DFT results

| formula | space group | case | measured | method | result |
|---|---|---|---|---|---|
| RbYTe2 | P63/mmc | - | - | HSE06+BSE | ground-state direct-exciton binding energy 0.372 eV |
| CsAcSeTe | R3m, rhombohedral | -2.4% [0001] uniaxial strain | - | HSE06+BSE | ground-state direct-exciton binding energy 0.379 eV; lowest bright exciton energy 2.672 eV; RI at 589 nm (incl. excitons) 2.681 |
| KTaF6 | R-3m | - | - | HSE06+BSE | ground-state direct-exciton binding energy 4.255 eV; lowest bright exciton energy 4.709 eV; optical reflectivity at a wavelength of 589 nm 4.002 %; refractive index n (λ = 589 nm) 1.500 |
| CaSO3 | P21/c | - | - | G0W0+BSE | ground-state direct-exciton binding energy 1.372 eV; lowest bright exciton energy 6.082 eV; RI at 589 nm (incl. excitons) 1.816 |
| ordered Mg0.5Zn0.5Al2O4 | Amm2, orthorhombic | - | - | HSE06+BSE | ground-state direct-exciton binding energy 0.634 eV; lowest bright exciton energy 5.547 eV; RI at 589 nm (incl. excitons) 1.854 |
| lead(II) tungstate | I41/amd, tetragonal | - | PbWO4 (I41/a): refractive index = 2.2 (single crystal, at 510 nm) | G0W0+BSE | ground-state direct-exciton binding energy 0.607 eV; RI at 589 nm (incl. excitons) 2.091 |
| tetrachlorosilane | I-42m, tetragonal | - | - | HSE06+BSE | ground-state direct-exciton binding energy 2.877 eV; lowest bright exciton energy 5.519 eV; RI at 589 nm (incl. excitons) 1.665 |
| lithium magnesium borate | P-1, triclinic | - | - | HSE06+BSE | ground-state direct-exciton binding energy 1.147 eV; RI at 589 nm (incl. excitons) 1.685 |
| germanium(IV) fluoride | I-43m, cubic | under 2 GPa pressure | - | HSE06+BSE | ground-state direct-exciton binding energy 3.070 eV; lowest bright exciton energy 5.793 eV; RI at 589 nm (incl. excitons) 1.464 |
| iodine(V) fluoride | Cmc21, orthorhombic | under 2 GPa pressure | - | G0W0+BSE | ground-state direct-exciton binding energy 2.316 eV; lowest bright exciton energy 6.081 eV; RI at 589 nm (incl. excitons) 1.565 |
| BiNO2F6 | Cmmm, orthorhombic | under 3 GPa pressure | - | HSE06+BSE | ground-state direct-exciton binding energy 2.894 eV; lowest bright exciton energy 3.029 eV |
| AlB2N3 | Cm | at 16 GPa | - | HSE06+BSE | ground-state direct-exciton binding energy 0.344 eV; lowest bright exciton energy 4.150 eV; RI at 589 nm (incl. excitons) 2.317 |
| sodium aurate | C2/m, monoclinic | - | - | HSE06+BSE | ground-state direct-exciton binding energy 1.630 eV |
| ordered Hf0.75Zr0.25O2 | P1, triclinic | - | - | HSE06+BSE | ground-state direct-exciton binding energy 0.641 eV; lowest bright exciton energy 5.447 eV; RI at 589 nm (incl. excitons) 2.276 |
| Sr3Ti2SnO9 | P-3m1, trigonal | - | - | HSE06+BSE | ground-state direct-exciton binding energy 0.762 eV; lowest bright exciton energy 3.697 eV; RI at 589 nm (incl. excitons) 2.232 |
| NaScAs2O7 | C2, monoclinic | biaxial ε_∥ = -1%, (001) plane | - | HSE06+BSE | ground-state direct-exciton binding energy 1.050 eV; lowest bright exciton energy 4.846 eV; RI at 589 nm (incl. excitons) 1.882 |
| Si4H8N2S2 | C2/c, monoclinic | biaxial ε_∥ = -3%, (100) plane | - | HSE06+BSE | ground-state direct-exciton binding energy 1.197 eV; lowest bright exciton energy 3.666 eV; RI at 589 nm (incl. excitons) 2.018 |
| Rb2PdH6 | Fm-3m, cubic | biaxial ε_∥ = +1%, (001) plane | - | G0W0+BSE | ground-state direct-exciton binding energy 1.396 eV; RI at 589 nm (incl. excitons) 1.760 |
| CsK2TlF4 | Cm, monoclinic | - | - | HSE06+BSE | ground-state direct-exciton binding energy 1.358 eV; lowest bright exciton energy 4.002 eV; RI at 589 nm (incl. excitons) 1.794 |
| GaSCl | R3m | - | - | HSE06+BSE | ground-state direct-exciton binding energy 0.382 eV; lowest bright exciton energy 3.548 eV; RI at 589 nm (incl. excitons) 2.221 |
| RbKZnO2 | I4mm | - | - | G0W0+BSE | ground-state direct-exciton binding energy 1.431 eV; RI at 589 nm (incl. excitons) 1.715 |
| HCl | Pnma | - | - | HSE06+BSE | ground-state direct-exciton binding energy 2.035 eV; lowest bright exciton energy 5.616 eV; RI at 589 nm (incl. excitons) 1.666 |
| Cu2CrS4 | P-42m | sheet, 1 layer | - | HSE06+BSE | ground-state direct-exciton binding energy 1.010 eV; lowest bright exciton energy 1.134 eV |
| α-PbO2-type titania | - | - | TiO2 (anatase, I41/amd): refractive index = 2.6 (at 589 nm, single value); TiO2 (rutile, P42/mnm): exciton binding energy = 6 meV, or 0.006 eV | HSE06+BSE | ground-state direct-exciton binding energy 0.439 eV; lowest bright exciton energy 3.784 eV; RI at 589 nm (incl. excitons) 2.653 |
| gallium orthophosphate | I-4, tetragonal | under uniaxial strain of +1.5% in the [110] direction, other dimensions fixed | unstrained GaPO4 (quartz type, P3121): refractive index = 1.603 (at 589 nm) | HSE06+BSE | ground-state direct-exciton binding energy 1.414 eV; lowest bright exciton energy 6.090 eV; RI at 589 nm (incl. excitons) 1.603 |
| monoclinic magnesium tungsten oxide | - | biaxial ε_∥ = +1%, (001) plane | unstrained MgWO4 (P2/c): refractive index = 2.0478 (at 633 nm, middle principal value, prism coupler) | HSE06+BSE | ground-state direct-exciton binding energy 1.056 eV; lowest bright exciton energy 4.090 eV; RI at 589 nm (incl. excitons) 2.183 |